{"compound": "SrYAgSe3", "space_group": "Cmcm", "method": "DFT (r2SCAN)", "calculated band gap [eV]": 1.78}
{"compound": "Cs₂LiCu₂Fe₂TaSe₈", "space_group": "P2, No. 3", "method": "hybrid DFT (HSE06)", "calculated band gap [eV]": 1.50}
{"compound": "ilmenite-type ZnGeO₃", "space_group": "R-3, No. 148", "system": "on the lattice of ZnTiO3", "method": "DFT (PBEsol)", "calculated band gap [eV]": 2.07}
{"compound": "ordered In₀.₅Al₀.₅P", "space_group": "P-4m2, No. 115", "system": "at 0.5 GPa", "method": "hybrid DFT (HSE06)", "calculated band gap [eV]": 2.12, "expt.": "In0.5Al0.5P (zincblende random alloy, F-43m): smallest direct gap 2.6 eV (film, low-temperature optical absorption)"}
{"compound": "cobalt nickel silicide CoNiSi₂", "space_group": "P2₁, No. 4", "method": "rSCAN", "calculated band gap [eV]": 0.00}
{"compound": "intermetallic PuTl₃", "space_group": "Pm-3m, No. 221", "method": "DFT (PBEsol)", "calculated band gap [eV]": 0.00}
{"compound": "intermetallic Hf₂RuNi", "space_group": "P4/mmm, No. 123", "method": "LDA+SOC", "calculated band gap [eV]": 0.00}
{"compound": "CuGaSiSe₄", "space_group": "I-4, No. 82", "method": "OFR2", "calculated band gap [eV]": 1.63}
{"compound": "Y4Ga2S", "space_group": "C2/m", "method": "DFT (r2SCAN)", "calculated band gap [eV]": 0.00}
{"compound": "lead mercury indium iodide PbHgIn₂I₄", "space_group": "C2/m, No. 12", "method": "hybrid DFT (HSE06)", "calculated band gap [eV]": 1.40}
{"compound": "intermetallic Ti₂VPd₈", "space_group": "C2/m, No. 12", "method": "DFT (r2SCAN)", "calculated band gap [eV]": 0.00}
{"compound": "copper cadmium aluminum sulfide CuCdAlS₃", "space_group": "Cm, No. 8", "method": "DD-r2SCANH with spin-orbit coupling", "calculated band gap [eV]": 2.25}
{"compound": "NaUBrCl₄", "space_group": "C2/m, No. 12", "method": "hybrid DFT (HSE06)", "calculated band gap [eV]": 3.13}
{"compound": "neodymium telluride Nd₂Te₃", "space_group": "Pnma, No. 62", "method": "hybrid DFT (HSE06)", "remark": "4f levels left out", "calculated band gap [eV]": 0.40, "expt.": "Nd2Te3 (phase not stated): band gap 0.8 eV"}
{"compound": "VMnAs", "space_group": "P4/nmm", "method": "DFT (r2SCAN)", "calculated band gap [eV]": 0.00}
{"compound": "A-type Lu2O3", "space_group": "P-3m1", "method": "DD-r2SCANH+SOC", "calculated band gap [eV]": 6.51, "expt.": "Lu2O3 (Ia-3): band gap 5.5 eV"}